Laboratory data

As measured, AgBr (Fm-3m, Z = 4, diffraction) is found to have a unit cell volume of 192.5 Å³. Au (fcc, Fm-3m, 4 atoms per cell, X-ray diffraction) was studied experimentally, and its unit cell volume equals 66.92 Å³.